Computed values

DFT (r2SCAN) run on Al₄PtRu₃ (Pmmm) finished: hull distance = 23 meV/atom, cohesive energy = 5.75 eV/atom, density of states at the Fermi energy = 0.49 per eV per atom, bare Sommerfeld coefficient = 9.28 mJ/(mol K²), volumetric mass density = 9.37 g/cm^3, formation enthalpy with spin-orbit coupling = -0.873 eV/atom
PET-OMAD-S (machine-learned potential) run on GaTi₂ (P6₃/mmc) finished: lowest Γ-point phonon frequency excluding acoustic modes (imaginary reported as negative) = 112.0 1/cm, mean linear expansion coefficient α at room temperature = 12.05 ×10⁻⁶ K⁻¹, thermodynamic Grüneisen parameter γth at room temperature = 1.815, isobaric heat capacity Cp at room temperature = 70.80 J/(mol K), S_298.15 = 88.56 J/(mol K)
DFT (r2SCAN) run on PtCuF₆ (P-1) finished: constant-volume heat capacity at 50 K = 32.0 J/(mol K), constant-volume heat capacity at 100 K = 79.2 J/(mol K), constant-volume heat capacity at 200 K = 136.0 J/(mol K), constant-volume heat capacity at 298 K = 163.2 J/(mol K), constant-volume heat capacity at 600 K = 188.8 J/(mol K), constant-volume heat capacity at 1000 K = 195.2 J/(mol K)
r2SCAN, harmonic run on TiZrHfSi₄SbSe (Amm2) finished: upper-to-lower edge frequency ratio of the lowest phonon band gap (r2SCAN, 1 if no gap) = 1, zero-point vibrational energy (ZPVE) from the r2SCAN meta-GGA = 42.2 meV/atom, r²SCAN-calculated S_vib at 298 K = 234.9 J/(mol K)
DFT (r2SCAN) run on Pt3Zn2Al (Cmmm) finished: hull distance = 4 meV/atom, cohesive energy = 4.72 eV/atom, density of states at the Fermi energy = 0.19 per eV per atom, bare Sommerfeld coefficient = 2.70 mJ/(mol K²), volumetric mass density = 14.48 g/cm^3, formation enthalpy with spin-orbit coupling = -0.764 eV/atom
PET-OMat, harmonic, at constant volume, on a structure that the potential relaxed and DFT didn't run on CrSc₂ZnO₆ (P-1) finished: harmonic heat capacity at 298 K by a learned potential = 195 J/(mol K)
DFT (r2SCAN) run on Cd₂KCs₃F₉ (P-3m1) finished: hull distance = 2 meV/atom, cohesive energy = 3.48 eV/atom, density of states at the Fermi energy = 0.27 per eV per atom, bare Sommerfeld coefficient = 9.6 mJ/(mol K²), volumetric mass density = 4.81 g/cm^3
r2SCAN+rVV10 run on a-SiAlOxNy (Si:Al = 90:10, O:N = 80:20) (remark: a learned potential made the glass) finished: vibrational entropy at 300 K = 1.53 k_B per atom, vibrational zero-point energy = 105 meV/atom
DFT (r2SCAN) run on ZnHf₂Si (P2₁/m) finished: hull distance = 39 meV/atom, cohesive energy = 5.31 eV/atom, density of states at the Fermi energy = 0.50 per eV per atom, bare Sommerfeld coefficient = 4.72 mJ/(mol K²), volumetric mass density = 10.61 g/cm^3, formation enthalpy with spin-orbit coupling = -0.596 eV/atom
PBEsol+DMFT run on CoPdO₂ delafossite, +1.5% uniaxial strain along [1-100], other dimensions held finished: linear specific heat coefficient γ = 1.404 mJ/(mol K²) [measured: unstrained CoPdO2 (R-3m): Sommerfeld coefficient = 1.28 mJ/(mol K²)]
DFT (r2SCAN) run on RhNiMg₄ (P4/mmm) finished: hull distance = 28 meV/atom, cohesive energy = 3.07 eV/atom, density of states at the Fermi energy = 0.35 per eV per atom, bare Sommerfeld coefficient = 4.98 mJ/(mol K²), volumetric mass density = 4.28 g/cm^3
DFT (r2SCAN) run on RaN₂ (C2/c) finished: phonon entropy Sph(50 K) = 12.9 J/(mol K), phonon entropy Sph(100 K) = 32.4 J/(mol K), phonon entropy Sph(200 K) = 64.8 J/(mol K), phonon entropy Sph(298 K) = 88.2 J/(mol K), phonon entropy Sph(600 K) = 133.5 J/(mol K), phonon entropy Sph(1000 K) = 169.5 J/(mol K)
DFT (r2SCAN) run on Au₃RhMg₄ (P4/mmm) finished: hull distance = 8 meV/atom, cohesive energy = 3.41 eV/atom, density of states at the Fermi energy = 0.28 per eV per atom, bare Sommerfeld coefficient = 5.28 mJ/(mol K²), volumetric mass density = 9.80 g/cm^3, formation enthalpy with spin-orbit coupling = -0.597 eV/atom
DFT (r2SCAN) run on Sn₂Mn₃Se₂ (R-3m) finished: hull distance = 238 meV/atom, cohesive energy = 3.35 eV/atom, density of states at the Fermi energy = 0.43 per eV per atom, bare Sommerfeld coefficient = 7.14 mJ/(mol K²), volumetric mass density = 6.46 g/cm^3, formation enthalpy with spin-orbit coupling = -0.312 eV/atom
PBEsol+DMFT run on Al₆TiSc (Fm-3m) finished: linear specific heat coefficient γ = 7.136 mJ/(mol K²)
DFT (r2SCAN) run on Cu₆LaSi₂ (P4/mmm) finished: hull distance = 47 meV/atom, cohesive energy = 4.37 eV/atom, density of states at the Fermi energy = 0.37 per eV per atom, bare Sommerfeld coefficient = 7.74 mJ/(mol K²), volumetric mass density = 7.28 g/cm^3